When Ag2CrO4 (Pnma, 28 atoms per cell) is measured, the unit-cell volume is 391.9 Å³. When TmAgTe2 (low-temperature tetragonal, P-421m, Z = 2, powder XRD) is measured, the unit-cell volume is 227.6 Å³. Researchers measured Ni2In (β, B8, P63/mmc, Z = 2) and found that its unit-cell volume is 78.3 Å³. When Mg3Au (P63/mmc, Z = 2, diffraction) is measured, the unit-cell volume is 157.7 Å³. Researchers measured Sr4Ti3O10 (Ruddlesden-Popper, I4/mmm, Z = 2) and found that its unit-cell volume is 427.4 Å³. Researchers measured C30H15IN9 (P1, 55 atoms per cell, 293 K, diffraction) and found that its unit-cell volume is 686.4 Å³. When H5C6IO (P212121, 52 atoms per cell, 208 K, diffraction) is measured, the unit-cell volume is 658.2 Å³. Researchers measured C10H9BrCuNS (P-1, 46 atoms per cell, 293 K, diffraction) and found that its unit-cell volume is 550.6 Å³. Researchers measured Rb2Nb2P2S11 (P21/m, 34 atoms per cell, diffraction) and found that its unit-cell volume is 867.6 Å³. When NpPd2Ge2 (ThCr2Si2 type, I4/mmm, 10 atoms per cell, X-ray powder diffraction) is measured, the unit-cell volume is 182.8 Å³. When Cs3MnF7 (P4/mbm, 22 atoms per cell, diffraction) is measured, the unit-cell volume is 436.6 Å³. Researchers measured TmOF (rhombohedral, R-3m, 18 atoms per cell, hexagonal axes) and found that its unit-cell volume is 228.8 Å³. Researchers measured HfVGe (I4/mmm, 12 atoms per cell, powder X-ray diffraction) and found that its unit-cell volume is 199.1 Å³. Researchers measured Mg7Si2O14H6 (phase A, P63, Z = 2) and found that its unit-cell volume is 512.2 Å³. When ThO2 (fluorite type, Fm-3m, 12 atoms per cell) is measured, the unit-cell volume is 172.8 Å³. When Cs3Bi2Br9 (trigonal (I), P-3m1, Z = 1, 300 K, powder XRD) is measured, the unit-cell volume is 542.1 Å³. When CoU2O6 (hexagonal, P321, Z = 3) is measured, the unit-cell volume is 357.5 Å³. When TlCl (Pm-3m, Z = 1, 99.999% purity) is measured, the unit-cell volume is 56.73 Å³. When CrB2 (hexagonal, P6/mmm, 3 atoms per cell) is measured, the unit-cell volume is 23.45 Å³. Researchers measured SiF4 (body-centred cubic, I-43m, 10 atoms per cell, X-ray powder diffraction) and found that its unit-cell volume is 158.3 Å³. When YClO (P4/nmm, Z = 2) is measured, the unit-cell volume is 100.9 Å³. When Ca3In2Si3O12 (Ia-3d, 160 atoms per cell, diffraction) is measured, the unit-cell volume is 1879 Å³. When Sc3RuC4 (Immm, Z = 2, 293 K, X-ray diffraction) is measured, the unit-cell volume is 184.1 Å³. When Li5ReO6 (C2/m, Z = 2, diffraction) is measured, the unit-cell volume is 208.8 Å³.